Simulation summary

Formula  Symmetry  Case  observed  Functional  Remark  Result
herderite (CaBe(PO4)F)  -  -  density 2.94 g/cm³ (herderite, X-ray)  r²SCAN  -  energy above the convex hull 0.0 meV atom⁻¹; cohesive energy 5.85 eV atom⁻¹; D_calc 3.06 g/cm^3
orthorhombic Cr1 F8 In1 Na2  #65  -  -  r2SCAN+U shifted to the HSE06 gap  -  direct-transition absorption onset at α = 1 × 10⁴ cm⁻¹ 7.42 eV; calculated E_onset − Eg 2.18 eV; direct-transition absorption onset at α = 10 × 10⁴ cm⁻¹ 7.81 eV; α_dir(589 nm) 0.00 per μm; photovoltaic efficiency limit of a 0.5 μm film from direct optical transitions 0.0 %
tetragonal O1 P4 Sc5  #79  -  -  r²SCAN  -  Im ε_inter at ħω = 3 eV 11; Im ε_inter at ħω = 5 eV 8.4
hexagonal Ga1 Ir1 Nb1  #189  -  -  r²SCAN  -  unscreened intraband plasma energy 3.45 eV; minimum principal-axis bare plasma energy ħω_p,min 2.62 eV; first (lowest) plasmon energy 14.09 eV; αs (opaque sample) 46 %; visible light transmission (VLT) through a 10 nm film 13 %; spectral extent of optical hyperbolicity 0.00 eV
orthorhombic copper(I) chromite (CuCrO2)  #63  -1.5% uniaxial strain along [100]  CuCrO2 (R-3m): ordered moment 2.8 μB (for Cr, give or take 0.2, the largest moment of an elliptical helix, at 5 K, by neutron diffraction, on a single crystal)  r²SCAN  -  Γ-point frequency of the computational cell's topmost phonon branch 743.6 cm^-1; maximum local spin moment 2.545 μ_B; energy difference ΔE with respect to the unstrained lattice 1.721 meV atom⁻¹; axial stress under uniaxial loading (tensile positive) -3.413 GPa
FeSi2  Fm-3m  +3.6% biaxial strain in the (001) plane  -  WC  without LO-TO splitting  ω_max(Γ) 350 cm^-1
melt-quenched amorphous B/Si-doped Al2O3 (18 cation % B and 5 cation % Si)  -  -  -  r2SCAN+rVV10  a learned potential made the glass  material density 2.988 g/cm^3; elastic modulus (E) 139.213 GPa; ⟨CN_cation⟩ 4.338; mean bond length 1.749 Å; formation energy -3.069 eV atom⁻¹
zinc-blende ZnTe  -  -  -  DD-RSH-CAM with spin-orbit coupling  -  calculated DD-RSH-CAM Eg(min. direct) − Eg(fundamental) 0.00 eV
HfNiPdIn  F-43m  -  -  r²SCAN  -  elastic stiffness constant C11 193 GPa; elastic stiffness constant C12 143 GPa; elastic stiffness constant C44 71.2 GPa
orthorhombic Fe1 O5 Sc1 Sr2  #36  -  -  r2SCAN+U  -  net magnetization 0.00 Bohr magnetons per atom
cubic Al4 Au4 Sr3  #217  -  -  r²SCAN  -  mean atomic volume 23.4 Å^3/atom
trigonal Ge3 S1 Se5  #156  -  -  r2SCAN+rVV10  -  lowest Γ-point phonon frequency excluding acoustic modes (imaginary reported as negative) 19.94 cm^-1
trigonal Cl6 Rb1 Rh1 Tl1  #149  -  -  r2SCAN+rVV10  -  electron effective mass in the ab plane 36 mₑ
tetragonal Cd5 O1 S4  #119  Cd vacancy, site 4e at 0 0 0.22  -  r2SCAN with HSE06 band edges  further charges may be stable  number of unpaired electrons per defect of charge +4 0.00; number of unpaired electrons per defect of charge +3 1; number of unpaired electrons per defect of charge +2 0.00; number of unpaired electrons per defect of charge -2 0.00
tetragonal Mn5 Sc1 Ta4  #123  -  -  r²SCAN  -  reflectance (λ = 450 nm) 54 %; reflectance (λ = 550 nm) 53 %; reflectance (λ = 633 nm) 56 %; reflectance (λ = 650 nm) 56 %
kotulskite (palladium monotelluride)  -  -  -  r²SCAN  -  coefficient of thermal expansion (CTE) in the a direction at 300 K 13.6 ×10⁻⁶ K⁻¹; thermal expansion coefficient along the b axis at 300 K 13.6 ×10⁻⁶ K⁻¹; lattice thermal expansion coefficient (1/c)(dc/dT) at 300 K 17.7 ×10⁻⁶ K⁻¹
CsK2ZnF6  P21/c  -  -  r²SCAN  -  ΔEf -2.59 eV atom⁻¹
orthorhombic Hf1 Sb4 Sc3  #65  -  -  r2SCAN+rVV10  -  reflectance (λ = 450 nm) 43 %; reflectance (λ = 550 nm) 45 %; reflectance (λ = 633 nm) 42 %; reflectance (λ = 650 nm) 42 %
Rb3HClF  P21/m  -  -  r2SCAN+rVV10 shifted to the HSE06 gap  -  refractive index n (λ → ∞) 1.54; electronic dielectric constant 2.37; refractive index at 589 nm 1.56; optical birefringence (λ → ∞) 0.006; birefringence at 589 nm 0.006; Abbe number 34
C15 YIr2  #227  -  -  r²SCAN  -  bulk modulus B 214 GPa
NdMg2Ni9  R-3m  -  -  r²SCAN  -  DOS(EF) 0.67 per eV per atom
hexagonal Al3 Cu1 V2  #194  -  -  r²SCAN  -  calculated smallest direct gap 0.39 eV
orthorhombic Ge1 Na2 Zn1  #63  -  -  HSE06 + SOC  -  Seebeck coefficient along a at zero doping and T = 300 K 67 μV K⁻¹; Seebeck coefficient along a at zero doping and T = 600 K 84 μV K⁻¹; Seebeck coefficient along a at zero doping and T = 900 K 91 μV K⁻¹; thermopower S (undoped, b direction, 300 K) -62 μV K⁻¹; thermopower S (undoped, b direction, 600 K) -55 μV K⁻¹; thermopower S (undoped, b direction, 900 K) -31 μV K⁻¹
monoclinic Cl6 In1 Y1  #15  -  -  vdW-DF-cx  -  mean atomic volume 27.0 Å^3/atom
Ca2AuGa3Al4  P-4m2  -  -  r²SCAN  -  calcium 3d density of states at the Fermi energy per eV per calcium atom 0.22; gold 5d density of states at the Fermi energy per eV per gold atom 0.078; gallium 4s density of states at the Fermi energy per eV per gallium atom 0.016; gallium 4p density of states at the Fermi energy per eV per gallium atom 0.19; aluminum 3p density of states at the Fermi energy per eV per aluminum atom 0.17
ilmenite-type ZnTiO3  R-3  -  band gap 3.1 eV, density 5.12 g/cm³ (298 K)  r2SCANh  -  calculated smallest direct gap 4.48 eV; D_calc 5.23 g/cm^3; formation energy ΔEcp relative to the most competing phases 9 meV atom⁻¹
monoclinic I4 In1 K1 Rb2  #10  -  -  HSE  -  mean atomic volume 48.1 Å^3/atom
Ra2MgRuO6  Fm-3m  -  -  r²SCAN  -  reflectance (λ = 450 nm) 28 %; reflectance (λ = 550 nm) 28 %; reflectance (λ = 633 nm) 28 %; reflectance (λ = 650 nm) 28 %
trigonal Ir2 O9 Ra4  #164  -  -  r²SCAN  -  G 49 GPa; elastic modulus (E) 123 GPa
monoclinic Cu3 P1 S1 Se3  #8  electron carriers  -  HSE06 + SOC  -  highest power factor normalised by the relaxation time at 300 K 5.1 ×10¹⁰ W/(m K² s); highest power factor normalised by the relaxation time at 600 K 18 ×10¹⁰ W/(m K² s); highest power factor normalised by the relaxation time at 900 K 35 ×10¹⁰ W/(m K² s)
triclinic Br1 Mo1 Nd1 O4  #2  Nd on the Mo site, site 2i at 0.27 0.59 0.63  -  r2SCAN with HSE06 band edges  further charges may be stable; 4f levels left out  E(1−/3−) - E_VBM 1.45 eV; E_CBM - E(1−/3−) 1.62 eV
monoclinic Ir3 La8 Ru2  #12  -  -  r²SCAN  -  bare plasma frequency ωpl 2.08 eV; rms electron group velocity at EF 3.11 ×10⁵ m/s; resistivity–mean free path product (ρλ) 37.9 ×10⁻¹⁶ Ω m²; minimum plasma frequency 1.88 eV; largest principal plasma frequency 2.27 eV; product of resistivity and electron mean free path along the most favourable axis 32.8 ×10⁻¹⁶ Ω m²